With r2SCAN+U, we obtain for SrCaMnGaO5 (C2) (at T = 600 K) a phonon frequency at 50% of cumulative κ_lat (grain size 100 nm) of 66 cm-1 and a phonon frequency at 90% of cumulative κ_lat (grain size 100 nm) of 360 cm-1. Calculations on Zr2Rh5GaB2 (P4/mbm) with DFT-r2SCAN yield an imaginary part of the interband dielectric function at 0.5 eV of 29, an imaginary part of the interband dielectric function at 0.75 eV of 27, an imaginary part of the interband dielectric function at 1 eV of 22, an imaginary part of the interband dielectric function at 1.25 eV of 22, an imaginary part of the interband dielectric function at 1.5 eV of 27 and an imaginary part of the interband dielectric function at 2 eV of 22. With PET-OMAD-S (machine-learned potential), we obtain for Zn2CdHg2Se2Te3 (P1) (P1 site ordering, fraction of unlike pairs = 59%) a formation energy from the elements of -0.3 eV atom⁻¹. With DFT-r2SCAN, we obtain for Sc2NiSn (P21/m) a hyperbolic bandwidth of 0.00 eV and an avg. Im ε_inter for λ from 800 to 2500 nm of 35. Calculations on Ca6SeTe2S3 (C2) with DFT-HSE06 yield an E_mix (ref. Ca6SeTe5 and Ca6SeS5, both C2/m) of 47.30 meV/atom. Calculations on Ti3Sn5O16 (C2) with rigid-ion Morse (force field) yield a mean atomic volume of 11 Å3/atom. Calculations on LaRu (Pnma) with DFT-r2SCAN yield an unscreened Drude plasma energy of 1.77 eV, a smallest principal value of unscreened ħω_p of 1.59 eV, a lowest-energy plasmon of 10.04 eV, a solar energy absorption of an opaque layer of 43 %, a T_lum (film thickness 10 nm) of 19 % and a hyperbolic bandwidth of 0.00 eV. With DFT-r2SCAN, we obtain for Mg4CoSn (Immm) a logarithmic derivative of the magnetic moment with respect to volume of 0.71 and a bulk modulus of 49.0 GPa. With G0W0 with spin-orbit coupling, we obtain for Sr2AlVO6 (Fm-3m) a computed energy band gap of 2.7 eV. With r2SCAN with spin–orbit coupling, we obtain for mobile electrons in Ge4Te3Se (R3m) (remark: The undoped crystal's own electrons and holes change the coefficient by 10 μV/K or more up to 10¹⁸ per cm³ at 300 K, up to 10¹⁹ at 600 K and up to 10²⁰ at 900 K, and the second set's often at heavier doping and lower temperature too. Those values, of which some even have their sign reversed, hang on the gap, and on giving electrons and holes the same relaxation time. r2SCAN usually makes a gap too narrow. HSE06 gives these bands a gap of 0.42 eV) a maximum power factor per unit relaxation time (PF/τ) for Seebeck magnitudes ≥ 100 μV/K at 300 K of 4.6 ×10¹⁰ W/(m K² s) and a maximum power factor per unit relaxation time (PF/τ) for Seebeck magnitudes ≥ 100 μV/K at 600 K of 13 ×10¹⁰ W/(m K² s). Calculations on ReB2-type manganese diboride with DFT-r2SCAN yield a bulk modulus B0 of 261 GPa. In the lab, MnB2 (P6/mmm) shows a bulk modulus of 169.9 GPa (powder, X-ray diffraction in a diamond anvil cell). Calculations on C32H40Cl4N2Pd (P-1) with r2SCAN+rVV10 shifted to the HSE06 gap yield a direct absorption onset at α = 1 μm⁻¹ of 4.53 eV, a computed absorption onset relative to the band gap of 0.98 eV, a direct absorption onset at α = 10 μm⁻¹ of 4.57 eV, an α at 589 nm (direct transitions only) of 0.00 per μm and an ideal solar cell efficiency for a 0.5 μm thick absorber with direct absorption only of 0.0 %. Calculations on BaGa4Ge3 (P4/mmm) with DFT-r2SCAN yield a mean atomic volume of 22 Å3/atom. Calculations on Pd2ZnIn2 (P-3m1) with DFT-r2SCAN yield a mean net atomic charge of Pd from Bader analysis of -0.70 e, a mean net atomic charge of Zn from Bader analysis of 0.41 e and a mean net atomic charge of In from Bader analysis of 0.50 e. With DFT-PBEsol, we obtain for Ba2Ag (Amm2) a bulk modulus B0 of 17 GPa. Calculations on ZrTa2Si (Cmcm) with DFT-r2SCAN yield a mean net atomic charge of Zr from Bader analysis of 1.32 e, a mean net atomic charge of Ta from Bader analysis of 0.18 e and a mean net atomic charge of Si from Bader analysis of -1.68 e.